Simulation summary

crystal, symmetry, case, measured, theory, calculated band gap Eg [eV]
Be2Li3I7, No. 5, -, -, r2SCAN+rVV10, 4.2
SnGeSe2, Cm, -, -, DFT (PBE), 0.2
In2TlCsTe4, No. 97, -, -, HSE06 hybrid DFT, 2.1
beta-zirconium nitride chloride, -, -, band gap 3.0 eV, HSE06 hybrid DFT, 2.7
4H-tin disulfide, -, "isolated sheet, 3L", "bulk SnS2 (4-layer polytype, P63mc): band gap 2.22 eV (optical absorption)", HSE06@PBE, 2.1
RhAuK2Cl6, No. 225, -, -, r2SCAN+rVV10, 0.4
Rb3As7, P21/m, -, -, HSE06 hybrid DFT, 2.0
Na3ScO2N6, No. 12, -, -, HSE06 hybrid DFT, 4.8
palladium(II) chloride (PdCl2), No. 148, -, -, HSE06 hybrid DFT, 2.5
layered α-lithium aluminate, -, under biaxial strain of +0.8% in the (11-20) plane, -, HSE06@PBE, 8.2
gallium antimonide (GaSb), -, -, "band gap 0.7 eV (ZnS type, 298 K)", HSE06 hybrid DFT, 0.8
SnCdS2, No. 115, in the CdZnS2 lattice, -, DFT (PBEsol), 0.0
zinc-blende beryllium sulfide, -, under uniaxial strain of +1.5% in the [111] direction, unstrained BeS (F-43m): band gap 5.5 eV, GW (G₀W₀@PBE), 4.4
Sn2K2Ge2O7, No. 164, -, -, HSE06 hybrid DFT, 3.3
zinc aluminum telluride (ZnAl2Te4), No. 82, -, -, DFT (PBEsol), 1.5
SnGeO3, No. 12, -, -, HSE06 hybrid DFT, 3.4
Co3Mn3LiP4, No. 187, -, -, DFT-LDA, 0.0
ferroelectric LiTaO3, R3c, -, band gap 4.7 eV, an optimally tuned hybrid with spin-orbit coupling, 5.9
LiKSe, No. 129, -, -, mBJ, 4.5
alpha-strontium phosphate, No. 166, -, -, DD-RSH-CAM with spin-orbit coupling, 9.6
TlKO, No. 216, -, -, r2SCAN+rVV10, 1.2
InBa3Te4I, No. 140, -, -, r2SCAN meta-GGA, 1.8
Mg2BaSb2, No. 164, under biaxial strain of -1.6% in the (0001) plane, -, PBE+D3, 0.8
In2PdRh, No. 225, -, -, r2SCAN meta-GGA, 0.0